Computed values

Compound; Space group; System; Theory; Remark; Result; experiment
K2LaPuO6; Fm-3m; -; r2SCAN+U; -; sizes of spin moments (with spin-orbit coupling, Pu) 1.15 μB; -
Mg3WO6; Pa-3; -; r²SCAN; -; "energy above hull 73 meV/atom; cohesive energy 5.72 eV/atom; density 4.95 g/cm³; formation energy with spin-orbit coupling -2.704 eV/atom"; -
LaVN2; P4/mmm; -; PET-OMat-S (machine-learned potential); -; "shear modulus (Hill average) 107.6 GPa; Young's modulus (Hill average) 267.3 GPa; elastic constant C11 398.3 GPa; elastic constant C12 138.2 GPa; elastic constant C13 90.66 GPa; elastic constant C33 212.4 GPa"; -
MgPd5In2; I4/mmm; -; r²SCAN; -; volume 16 Å³ per atom; -
Ca10InNb5O24; P1; -; HSE06; -; computed band gap 4.5 eV; -
IrPdSi2; Pmc21; (010) surface, 6.1 Å film; PBEsol; -; density of states within about 0.2 eV of the Fermi level 0.315 states/eV per atom; -
Ba2OTe; P4/nmm; -; AM05; doubtful: it includes the strain energy of another functional's geometry; formation energy -2.2 eV per atom; -
La3Se4; I-43d; -; r²SCAN; -; resistivity at 300 K 350 μΩ cm; resistivity 360 μΩ cm (cubic, 300 K)
CsLiNpBr5; C2/c; -; r2SCAN+U; -; "energy above hull 37 meV/atom; density 4.10 g/cm³"; -
SrLaCoO4; I4mm; -; r2SCAN+U; -; "largest shear thickness coupling k2 2.1 %; largest clamped film e31f 0.66 C/m²; largest harvesting figure 3.1 GPa"; -
LiCaSn; P-6m2; -; r²SCAN; -; mean interband ε2 from 800 to 2500 nm 7.4; -
Y3Ni7B2; P63/mmc; neutral Y vacancy, site 4f at 1/3 2/3 0.03, Y-rich; r²SCAN; -; "unrelaxed formation energy 2.22 eV; change of net moment 0.0 μB"; -
Sc2BiS4; C2/m; -; HSE06; -; formation energy -1.5 eV per atom; -
Sc2CoIn; P4/mmm; (100)-oriented surface, terminated by half a layer of Sc over CoIn; r²SCAN; -; surface energy 1.8 J/m²; -
HfV2N; P4/nmm; -; PBEsol; -; volume 13 Å³ per atom; -
LiFe5O8; P4332; -; r²SCAN; -; "Curie temperature 929 K; mean field temperature 1280 K; Curie Weiss temperature -1310 K; spin wave stiffness 1190 meV Å²; exchange stiffness 16 pJ/m"; Curie temperature 943 K
Zr2TiZn3; P4/mmm; -; r²SCAN; metallic, and in good metals electrons carry most of the heat; "bulk over shear modulus 2.15; longitudinal sound speed 5.28 km/s; transverse sound speed 2.83 km/s; mean sound speed 3.16 km/s; Debye temperature 364 K; minimum lattice thermal conductivity 0.91 W/(m K)"; -
B39H35N26 glass (density 2.630 g/cm³); -; -; r2SCAN+rVV10; "a learned potential made the glass; the glass is under strong stress"; "electronic dielectric constant 5.41; static dielectric constant 8.94"; -
Sc2Co5B4; Fmmm; -; r²SCAN; -; "reflectance (450 nm) 47 %; reflectance (550 nm) 48 %; reflectance (633 nm) 55 %; reflectance (650 nm) 55 %"; -
Fe2Pt8Cu; C2/m; -; r²SCAN; -; net magnetic moment 0.8 μB per atom; -
Sr2GeTe2S2; P21/m; electron transport; HSE06 + SOC; -; "Seebeck coefficient at 300 K (doping 1e+18 per cm³) -412 μV/K; Seebeck coefficient at 300 K (doping 1e+19 per cm³) -221 μV/K; Seebeck coefficient at 300 K (doping 1e+20 per cm³) -74 μV/K; Seebeck coefficient at 300 K (doping 1e+21 per cm³) -32 μV/K"; -
o-HfO2; Pca21; La–F defect pair (La_Hf–F_O); PBE0; the host may rearrange around F_O–La_Hf(+2); transition level above valence band (+2/+1) 0.84 eV; -
RbNiRhF6; P312; -; r2SCAN+U; -; "field gradient Vzz (Rb) -7.10 ×10²¹ V/m²; field gradient's asymmetry (Rb) 0.00; quadrupole coupling size (Rb) 22.9 MHz; highest NQR line (Rb) 11.5 MHz; field gradient Vzz (Ni) 0.62 ×10²¹ V/m²; field gradient's asymmetry (Ni) 0.00"; -
Sc5Ni4Ga; P4/mmm; -; r²SCAN; -; "absorption of a small sphere in water (400 to 700 nm) 17 μm²/μm³; absorption of a small sphere in water (700 to 1350 nm) 9.8 μm²/μm³"; -
Gd3YAl4O12; Pm; -; r²SCAN; -; "effective density of valence states at 300 K 3e+20 per cm³; distance to the next valence band of its spin 0.00 eV; distance to the valence top of the other spin 0.01 eV"; -
Ba3P14; P21/c; holes; HSE06 + SOC; -; "highest power factor over relaxation time (300 K) 7.4 ×10¹⁰ W/(m K² s); highest power factor over relaxation time (600 K) 11 ×10¹⁰ W/(m K² s); highest power factor over relaxation time (900 K) 13 ×10¹⁰ W/(m K² s)"; -
ScPd4Sb; C2/m; -; r²SCAN; -; "elastic constant (C44) 48.0 GPa; elastic constant (C55) 10.8 GPa; elastic constant (C66) 48.3 GPa; elastic constant (C15) 9.1 GPa; elastic constant (C25) -10.7 GPa; elastic constant (C35) -8.7 GPa"; -
RuRh6Ga; P4/mmm; -; r²SCAN; -; bulk modulus 265 GPa; -
Ca2Cu3O5; Immm; -; HSE06; -; sizes of the largest moments within atomic spheres (Cu) 0.70 μB; -
Co2AgAl3; P3m1; at the lattice parameters of Co2CuAl3; v2-sregTM; -; "density of states within about 0.2 eV of the Fermi level 0.577 states/eV per atom; spin polarisation near the Fermi level -44.15 %; largest spin moment on one atom 1.840 μB"; -
gamma-Li3PS4; -; -; r²SCAN; -; "highest phonon frequency 592 cm-1; highest longitudinal phonon frequency at gamma 590 cm-1; mean phonon frequency 289 cm-1; Debye temperature of the mean phonon frequency 555 K; widest phonon gap 82 cm-1; zero point energy 53.8 meV/atom"; -
Pd9Cu2Sn; P4/mmm; -; r²SCAN; -; "electrons per atom (filled shells, Pd 4d) 9.3; band centre from the Fermi level (filled shells, Pd 4d) -2.68 eV; electrons per atom (filled shells, Cu 3d) 9.8; band centre from the Fermi level (filled shells, Cu 3d) -2.11 eV; electrons per atom (filled shells, Sn 5s) 1.3; band centre from the Fermi level (filled shells, Sn 5s) -8.04 eV"; -